tetragonal lanthanum orthovanadate; DFT (r2SCAN); abs(C_Q) for V 5.77 MHz; highest NQR transition frequency for V 1.24 MHz; electric field gradient V_zz at O 1.94 ×10²¹ V/m²; electric field gradient asymmetry η at the oxygen nucleus 0.48; abs(C_Q) for O 1.20 MHz; highest NQR transition frequency for O 0.345 MHz
AlGaCu2Se2S2 (C2, monoclinic); DFT (r2SCAN); abs(C_Q) for Al 1.04 MHz; highest NQR transition frequency for Al 0.310 MHz; electric field gradient V_zz at Se 14.6 ×10²¹ V/m²; electric field gradient asymmetry η at the selenium nucleus 0.77; electric field gradient V_zz at S -6.15 ×10²¹ V/m²; electric field gradient asymmetry η at the sulfur nucleus 0.98
BaMoO4 (P21/m); DFT (r2SCAN); abs(C_Q) for Mo 5.79 MHz; highest NQR transition frequency for Mo 1.73 MHz; vs lab value: BaMoO4 (I41/a): quadrupole coupling = 1.68 MHz (for Mo, for ⁹⁵Mo)
BiIn5Ca2 (Pbam, orthorhombic); DFT (r2SCAN); abs(C_Q) for Bi 630 MHz; highest NQR transition frequency for Bi 104 MHz
TiAg3KS4 (P-43m, cubic); r2SCAN+rVV10; abs(C_Q) for S 7.09 MHz; highest NQR transition frequency for S 3.55 MHz
NH4TcO4 (I4_1/a, tetragonal); r2SCAN+rVV10; abs(C_Q) for H 0.208 MHz; highest NQR transition frequency for H 0.157 MHz; electric field gradient V_zz at Tc 0.64 ×10²¹ V/m²; electric field gradient asymmetry η at the technetium nucleus 0.00; abs(C_Q) for Tc 2.00 MHz; highest NQR transition frequency for Tc 0.333 MHz
In2Sr6ON (Fm-3m, cubic); r2SCAN+rVV10; abs(C_Q) for In 25.3 MHz; highest NQR transition frequency for In 4.22 MHz; electric field gradient V_zz at O -0.161 ×10²¹ V/m²; electric field gradient asymmetry η at the oxygen nucleus 0.00; abs(C_Q) for O 0.099 MHz; highest NQR transition frequency for O 0.030 MHz
Rb3BrCl2 (Immm); r2SCAN+rVV10; abs(C_Q) for Cl 0.423 MHz; highest NQR transition frequency for Cl 0.242 MHz
UCs2I2Br4 (I4/mmm, tetragonal); r2SCAN+U; abs(C_Q) for I 174 MHz; highest NQR transition frequency for I 52.2 MHz; electric field gradient V_zz at Br 5.85 ×10²¹ V/m²; electric field gradient asymmetry η at the bromine nucleus 0.35; abs(C_Q) for Br 43.7 MHz; highest NQR transition frequency for Br 22.3 MHz
RuHoB2 (Pnma, orthorhombic); DFT (r2SCAN); abs(C_Q) for B 0.301 MHz; highest NQR transition frequency for B 0.166 MHz
Pt2Sc2Ca (I4/mmm, tetragonal); DFT (r2SCAN); abs(C_Q) for Sc 9.51 MHz; highest NQR transition frequency for Sc 2.04 MHz
Rh3RuLa2P4 (P-4m2, tetragonal); DFT (r2SCAN); abs(C_Q) for Ru 60.0 MHz; highest NQR transition frequency for Ru 18.0 MHz